DFT results

| Compound | Space group | System | Functional | Remark | Result | experiment |
|---|---|---|---|---|---|---|
| ErAl₃C₃ | P6₃/mmc | - | r²SCAN | has imaginary modes; without LO-TO splitting | highest phonon wavenumber at q = 0 (without LO–TO splitting) 849 cm⁻¹ | - |
| VPd₆Au₂ | C2/m | - | WC | - | D(E) averaged from about 0.2 eV below to about 0.2 eV above E_F 0.951 states/eV per atom; DOS spin polarization near E_F 43.59 %; maximum local spin moment 1.192 μ_B | - |
| TmMn₂Ge₂ | I4/mmm | - | LDA (VWN) | doubtful | D(E) averaged from about 0.2 eV below to about 0.2 eV above E_F 3.633 states/eV per atom; DOS spin polarization near E_F 78.90 %; maximum local spin moment 1.890 μ_B | ordered moment 6.63 μB (polycrystal, for Tm, 2 K, neutron powder diffraction) |
| NbCdI4 | C2/m | - | PET-MAD-S 1.6 (machine-learned potential) | doubtful: it includes the strain energy of another functional's geometry | formation energy per atom -0.57 eV/atom | - |
| Mg₃Pd₂Cu | Cmmm | - | r²SCAN | - | magnitude of C_Q(Cu) 3.93 MHz; highest-frequency Cu NQR line 1.99 MHz | - |
| Na3Li3Lu4O9 | Cm | - | HSE06 | - | V/N 12.9 Å3/atom | - |
| NaSH | P4/nmm | - | HSE06 | - | valence-band N_v*K* at the HSE06 level 4.2; hole mass m_h along the lowest-mass direction with the HSE06 hybrid functional 1.14 m_0; HSE06 hole effective mass along the heaviest direction 5.95 m_0; smallest HSE06-calculated vertical energy distance from the hole band to the next band near the VB edge 0.06 eV; assured hole complexity factor calculated with the HSE06 hybrid functional 2.3; assured valence-band density of states effective mass at the HSE06 level 2.61 m_0 | - |
| Rb₂CuV₂O₄(PO₄)₂ | P2₁/c | - | r²SCAN | without LO-TO splitting | highest phonon wavenumber at q = 0 (without LO–TO splitting) 1141 cm⁻¹ | - |
| Gd2B4O9 | P-1 | 155Gd Mössbauer spectrum | r²SCAN | - | mean IS (vs. SmPd₃ source) 0.60 mm/s | - |
| P63/mmc Pm(0001) on P63mc BeO(11-20) | - | - | r2SCAN+rVV10 | this method failed a lab check: work of separation | interface separation energy 1.13 J/m2 | - |
| YZn₃As₃ | Ama2 | - | r²SCAN | - | density of states effective mass for electrons 1.7 m_0; effective density of states in the conduction band at room temperature 5.7e+19 cm^-3; energy difference between the first and second conduction bands 0.00 eV; hole eff. mass 0.35 m_0; effective hole mass for density of states calculations 0.43 m_0; valence-band effective DOS at room temperature 7.1e+18 cm^-3 | - |
| BaCaSi | Pnma | - | r²SCAN | - | Ca–Si nearest-neighbor distance 3.09 Å; Ba–Si nearest-neighbor distance 3.39 Å | - |
| CoPdZn₂N | P4/mmm | - | GGA-PBEsol | - | V/N 11.9 Å3/atom | - |
| Ti₄AuZn | P4/mmm | keeping the Ti₄NiZn lattice | HSE06 | - | D(E) averaged from about 0.2 eV below to about 0.2 eV above E_F 0.437 states/eV per atom | - |
| NaBiHf₂O₆ | Imm2 | neutral oxygen monovacancy (V_{O}) (site 1 of 3), 30-atom cell, μ_i = μ_i(pure element) | HSE06 | doubtful: it includes the strain energy of another functional's geometry | formation energy E_f 6.11 eV | - |
| Ni3CoSe8 | C2/m | - | r2SCAN+rVV10 | - | average Bader volume per Ni atom 10.4 Å^3; average Bader volume per Co atom 10.1 Å^3; average Bader volume per Se atom 21.9 Å^3 | - |
| GdCdAsO | P4/nmm | - | HLE17 | - | maximum local spin moment 6.568 μ_B | - |
| PbMg(BO₃)₂ | R3̄ | - | r2SCAN shifted to the HSE06 gap | - | long-wavelength index of refraction 1.92; electronic contribution to the dielectric constant 3.67; optical constant n at 589 nm 1.97; birefringence in the long-wavelength limit 0.141; birefringence at 589 nm 0.164; Abbe value 23 | - |
| Cmmm BiTi8O7(010) on Fddd RuAl2(001) | - | - | r2SCAN+rVV10 | - | minimum interfacial distance 2.39 Å; interface dipole -1.31 eV | - |
| BaSr₈As₆ | R3̄ | neutral interstitial arsenic (Asᵢ), 30-atom cell, μ_i = μ_i(pure element) | r²SCAN | doubtful: it includes the strain energy of another functional's geometry | formation energy E_f 0.79 eV | - |
| cubic NaF (100)/rhombohedral LaCuO₂ (112̄0) interface, lattice match 2 | - | - | r2SCAN+rVV10 | - | interface separation energy 0.511 J/m2; minimum interfacial distance 2.41 Å; interface dipole -0.179 eV | - |
| KHgF₃ | Pm3̄m | - | r2SCAN + spin-orbit coupling | The undoped crystal's own electrons and holes change the coefficient by 10 μV/K or more up to 10¹⁸ per cm³ at 900 K, and the second set's often at heavier doping and lower temperature too. Those values hang on the gap, and on giving electrons and holes the same relaxation time. r2SCAN usually makes a gap too narrow. HSE06 gives these bands a gap of 2.16 eV | undoped thermopower S at 600 K with relaxation time inversely proportional to the DOS -777 μV/K; undoped thermopower S at 900 K with relaxation time inversely proportional to the DOS -522 μV/K | - |
| Pb₂AlNbO₆ | Fm3̄m | - | GGA-PBEsol | - | bulk modulus K 186 GPa | - |
| Ag₂HgGeTe₄ | I4̄2m | keeping the Ag₂HgSnTe₄ lattice | PET-OMat-S (machine-learned potential) | - | lowest zone-center optical phonon frequency (negative if imaginary) 27.98 cm⁻¹ | - |
| Sr₄Ga₃Si | Pmm2 | - | r²SCAN | - | elastic constant C11 75.1 GPa; elastic constant C12 16.0 GPa; elastic constant C13 21.7 GPa; elastic constant C22 56.0 GPa; elastic constant C23 29.0 GPa; elastic constant C33 49.1 GPa | - |
| HfO₂ | Pbcn | - | TPSS | doubtful | harmonic average of the effective mass of holes over crystal directions 3.570 m_0 | - |
| Ta₃SeI₄Br₃ | P3m1 | - | r2SCAN+rVV10 | - | bromine electric field gradient (V_zz) -14.5 ×10²¹ V/m²; asymmetry parameter η of the Br EFG tensor 0.58; magnitude of C_Q(Br) 108 MHz; highest-frequency Br NQR line 57.0 MHz | - |
| BaTb₂O₄ | Pnma | at T = 300 K | r²SCAN | - | third-order force as a percentage of the second-order force for classical thermal displacements 16; % of heat-carrying phonon scattering from 4ph processes 6; 100 × κ_C/(κ_P + κ_C) 7 | - |
| La₂Ga₂Sn | Cmcm | - | r²SCAN | - | La 5d partial density of states at the Fermi level per eV per La atom 0.56; La 4f partial density of states at the Fermi level per eV per La atom 0.047; Ga 4s partial density of states at the Fermi level per eV per Ga atom 0.010; Ga 4p partial density of states at the Fermi level per eV per Ga atom 0.19; Sn 5s partial density of states at the Fermi level per eV per Sn atom 0.005; Sn 5p partial density of states at the Fermi level per eV per Sn atom 0.097 | - |
| PdTa₂O₆ | P4₂/mnm | - | GGA-PBEsol | - | R at 589 nm 20.43 %; optical constant n at 589 nm 2.436; Im(ñ) at 589 nm 0.662; optical constant n at 193 nm 1.954; Im(ñ) at 193 nm 1.325 | - |
| KZn₂(HPO₄)(PO₄) | P1̄ | - | r2SCAN + spin-orbit coupling | - | r2SCAN+SOC band gap 4.70 eV | - |
| MnFe₄N₅ | I4̄m2 | - | r2SCAN+DMFT at 600 K | - | magnetic-ion PDOS normalized to the total DOS at the poorer DMFT gap edge (0 when the gap is absent or determined by a wide band) 0.00 % | - |